- CaY$_{2}$O$_{2}$ [I4/mmm, No. 139]: GGA-PBEsol average volume per atom 25.4 Å3/atom
- HfSe$_{2}$ [R$\bar{3}$m, No. 166]: rev-vdW-DF2 average volume per atom 25.6 Å3/atom
- Pd$_{6}$In$_{3}$Tl$_{2}$Ga [Cmmm, No. 65]: HSE12s average volume per atom 17.6 Å3/atom
- Ti2NiPtAl2 [P-6m2]: r2SCAN meta-GGA average volume per atom 14.7 Å3/atom
- Y$_{2}$PdAg [P2$_{1}$/m, No. 11]: r2SCAN meta-GGA average volume per atom 23.5 Å3/atom
- BaCa$_{6}$ [R$\bar{3}$, No. 148]: GGA-PBEsol average volume per atom 42.3 Å3/atom
- rock-salt PbTe [Fm$\bar{3}$m, No. 225]: rVV10 average volume per atom 36.1 Å3/atom; vs experimental value: volume 33.90 Å³/atom (diffraction)
- Bi$_{2}$CdS$_{4}$ [C2/m, No. 12]: optB88-vdW average volume per atom 25.0 Å3/atom
- Ca$_{2}$PdAu$_{3}$Al$_{4}$ [P$\bar{4}$m2, No. 115]: r2SCAN meta-GGA average volume per atom 19.8 Å3/atom
- ScAgCuGa [F$\bar{4}$3m, No. 216]: HSE12 average volume per atom 16.3 Å3/atom
- Y$_{2}$Zn$_{17}$ [R$\bar{3}$m, No. 166]: GGA-PBEsol average volume per atom 15.2 Å3/atom; vs experimental value: volume 16.07 Å³/atom (diffraction)
- CoOsP [Pnma, No. 62]: r2SCAN meta-GGA average volume per atom 12.9 Å3/atom
- C$_{4}$H$_{8}$I$_{4}$Sn [P$\bar{4}$2$_{1}$c, No. 114], +1% biaxial strain in the (110) plane: optPBE-vdW average volume per atom 19.9 Å3/atom; vs experimental value: unstrained C4H8I4Sn (P-421c): volume 19.25 Å³/atom (298 K, diffraction)
- CsAsF4 [P21]: r2SCAN meta-GGA average volume per atom 20.9 Å3/atom; vs experimental value: volume 21.10 Å³/atom (diffraction)
- Y$_{6}$P$_{5}$ [C2/m, No. 12]: r2SCAN meta-GGA average volume per atom 24.5 Å3/atom
- YRu2GeSi [I4mm], +1% biaxial strain in the (001) plane: PET-OMat-S (machine-learned potential) average volume per atom 17.5 Å3/atom